Calculated properties

Föppl-structure lithium peroxide (P = 1.5 GPa) was studied in PBE, where its volume per atom equals 8.1 Å3/atom. In experiments on LiO (P63/mmc) at ambient pressure, the volume is 8.37 Å³/atom (diffraction).